Computed values

Formula & Symmetry & observed & Method & Remark & Result \\
\hline
LiNi3O4 & Immm & - & r2SCAN & the magnetic order is undecided & site magnetic moment (max.) 1.57 μB; μ_0M_s 0.01 T; Fermi-level spin polarization magnitude 46 %; energy gain of the FM state over the most stable alternative spin configuration -90 meV per magnetic atom \\
CrPS$_{4}$ & C2/m & ordered moment 2.8 μB (for Cr, 3 K, neutron powder diffraction) & r2SCAN+rVV10 & - & site magnetic moment (max.) 2.72 μB; μ_0M_s 0.00 T; energy gain of the FM state over the most stable alternative spin configuration -1 meV per magnetic atom \\
BiVK$_{6}$Te$_{3}$ & P6$_{3}$mc & - & r2SCAN & the magnetic order is undecided & site magnetic moment (max.) 2.14 μB; μ_0M_s 0.05 T; energy gain of the FM state over the most stable alternative spin configuration 1 meV per magnetic atom \\
Ni$_{5}$O$_{8}$ & C2/c & - & r2SCAN+U & - & site magnetic moment (max.) 1.48 μB; μ_0M_s 0.36 T; Fermi-level spin polarization magnitude 100 %; energy gain of the FM state over the most stable alternative spin configuration 12 meV per magnetic atom \\
MoRuP & P-62m & - & r2SCAN & the magnetic order is undecided & site magnetic moment (max.) 0.40 μB; μ_0M_s 0.07 T; Fermi-level spin polarization magnitude 22 %; energy gain of the FM state over the most stable alternative spin configuration -1 meV per magnetic atom \\
NaY2FeO6 & P21/c & - & PBE & - & site magnetic moment (max.) 2.21 μB; μ_0M_s 0.00 T; energy gain of the FM state over the most stable alternative spin configuration -5.5 meV per magnetic atom \\
MnBaO$_{4}$ & I4$_{1}$/amd & - & r2SCAN & - & site magnetic moment (max.) 0.81 μB; μ_0M_s 0.11 T; Fermi-level spin polarization magnitude 100 %; energy gain of the FM state over the most stable alternative spin configuration 12.2 meV per magnetic atom \\
Mg$_{3}$Fe$_{2}$O$_{8}$H$_{4}$ & P-3m1 & - & r2SCAN+rVV10 & - & site magnetic moment (max.) 3.52 μB; μ_0M_s 0.00 T; energy gain of the FM state over the most stable alternative spin configuration -283 meV per magnetic atom \\
Eu$_{2}$Ba$_{2}$P$_{2}$O & I4/mmm & - & r2SCAN+rVV10 & the magnetic order is undecided & site magnetic moment (max.) 6.58 μB; μ_0M_s 0.86 T; Fermi-level spin polarization magnitude 66 %; energy gain of the FM state over the most stable alternative spin configuration 0.0 meV per magnetic atom \\
MnU2O6 & I4/mmm & - & r2SCAN+U & - & site magnetic moment (max.) 4.39 μB; μ_0M_s 0.74 T; energy gain of the FM state over the most stable alternative spin configuration 9 meV per magnetic atom \\
Mo$_{2}$FeCs$_{6}$O$_{10}$ & P1 & - & r2SCAN & - & site magnetic moment (max.) 2.90 μB; μ_0M_s 0.00 T; energy gain of the FM state over the most stable alternative spin configuration -282 meV per magnetic atom \\
AlCo$_{4}$B$_{4}$ & Immm & - & r2SCAN & the magnetic order is undecided & site magnetic moment (max.) 0.34 μB; μ_0M_s 0.00 T; Fermi-level spin polarization magnitude 0.0 %; energy gain of the FM state over the most stable alternative spin configuration -2 meV per magnetic atom \\
KGd(SeO4)2 & P-3m1 & - & r2SCAN & - & site magnetic moment (max.) 6.85 μB; μ_0M_s 0.38 T; energy gain of the FM state over the most stable alternative spin configuration 0.0 meV per magnetic atom \\
BaMn2CmO6 & P4/mmm & - & r2SCAN & - & site magnetic moment (max.) 6.63 μB; μ_0M_s 0.00 T; Fermi-level spin polarization magnitude 100 %; energy gain of the FM state over the most stable alternative spin configuration -8 meV per magnetic atom \\
Li7VF9 & Cm & - & r2SCAN+U & - & site magnetic moment (max.) 2.19 μB; μ_0M_s 0.00 T; energy gain of the FM state over the most stable alternative spin configuration -116 meV per magnetic atom \\
MnTaB$_{3}$ & Cmcm & - & r2SCAN & - & site magnetic moment (max.) 2.24 μB; μ_0M_s 0.00 T; Fermi-level spin polarization magnitude 0.0 %; energy gain of the FM state over the most stable alternative spin configuration -13 meV per magnetic atom \\
FeMnH$_{2}$ & P4/mmm & - & r2SCAN & - & site magnetic moment (max.) 2.79 μB; μ_0M_s 2.31 T; Fermi-level spin polarization magnitude 44 %; energy gain of the FM state over the most stable alternative spin configuration 42 meV per magnetic atom \\
Li2CaEu2F8 & I4/mmm & - & r2SCAN & the magnetic order is undecided & site magnetic moment (max.) 6.76 μB; μ_0M_s 0.99 T; energy gain of the FM state over the most stable alternative spin configuration 0.0 meV per magnetic atom \\
TcMn$_{2}$NiO$_{6}$ & P2$_{1}$/c & - & r2SCAN+U & - & site magnetic moment (max.) 3.98 μB; μ_0M_s 1.02 T; Fermi-level spin polarization magnitude 100 %; energy gain of the FM state over the most stable alternative spin configuration -17 meV per magnetic atom \\
Gd3C2Cl3 & P21/m & - & PBE & - & site magnetic moment (max.) 6.78 μB; μ_0M_s 0.00 T; Fermi-level spin polarization magnitude 0.0 %; energy gain of the FM state over the most stable alternative spin configuration -4 meV per magnetic atom \\
CeAg2Al5 & Immm & - & r2SCAN & the magnetic order is undecided & site magnetic moment (max.) 1.06 μB; μ_0M_s 0.09 T; Fermi-level spin polarization magnitude 4 %; energy gain of the FM state over the most stable alternative spin configuration 3 meV per magnetic atom \\
CrMn$_{3}$RbO$_{8}$ & R3m & - & r2SCAN+rVV10 & - & site magnetic moment (max.) 2.56 μB; μ_0M_s 0.00 T; energy gain of the FM state over the most stable alternative spin configuration -4 meV per magnetic atom \\
Ru$_{3}$LaGe$_{2}$ & P6/mmm & - & r2SCAN & - & site magnetic moment (max.) 0.33 μB; μ_0M_s 0.00 T; Fermi-level spin polarization magnitude 0.0 %; energy gain of the FM state over the most stable alternative spin configuration -1 meV per magnetic atom \\
BeCo & Pm-3m & - & r2SCAN & the magnetic order is undecided & site magnetic moment (max.) 0.51 μB; μ_0M_s 0.31 T; Fermi-level spin polarization magnitude 64 %; energy gain of the FM state over the most stable alternative spin configuration 3 meV per magnetic atom \\
FeBe & P4/mmm & - & r2SCAN & - & site magnetic moment (max.) 2.38 μB; Fermi-level spin polarization magnitude 48 % \\
TiNiCsOF$_{5}$ & Imma & - & r2SCAN+U & - & site magnetic moment (max.) 1.75 μB; μ_0M_s 0.00 T; energy gain of the FM state over the most stable alternative spin configuration -7 meV per magnetic atom \\
Ta$_{2}$TeSe$_{3}$ & R3m & - & rev-vdW-DF2 & the magnetic order is undecided & site magnetic moment (max.) 0.10 μB; μ_0M_s 0.02 T; Fermi-level spin polarization magnitude 1 %; energy gain of the FM state over the most stable alternative spin configuration -1 meV per magnetic atom \\
MnCl2 & P-1 & - & r2SCAN+U & - & site magnetic moment (max.) 4.52 μB; μ_0M_s 0.56 T; energy gain of the FM state over the most stable alternative spin configuration -14 meV per magnetic atom \\
U$_{3}$SiB$_{4}$ & Pmmm & - & r2SCAN & the magnetic order is undecided & site magnetic moment (max.) 1.35 μB; μ_0M_s 0.00 T; Fermi-level spin polarization magnitude 0.0 %; energy gain of the FM state over the most stable alternative spin configuration -1 meV per magnetic atom \\
V$_{3}$FeS$_{6}$ & P6$_{3}$22 & - & r2SCAN & - & site magnetic moment (max.) 3.17 μB; μ_0M_s 0.00 T; Fermi-level spin polarization magnitude 0.0 %; energy gain of the FM state over the most stable alternative spin configuration -42 meV per magnetic atom \\
Tl2NiCoCl6 & P2/m & - & r2SCAN+U+rVV10 & - & site magnetic moment (max.) 2.65 μB; μ_0M_s 0.00 T; energy gain of the FM state over the most stable alternative spin configuration -8 meV per magnetic atom \\
AlZrFe$_{2}$ & Fm-3m & - & PBE & - & site magnetic moment (max.) 0.53 μB; μ_0M_s 0.19 T; Fermi-level spin polarization magnitude 81 %; energy gain of the FM state over the most stable alternative spin configuration 15 meV per magnetic atom \\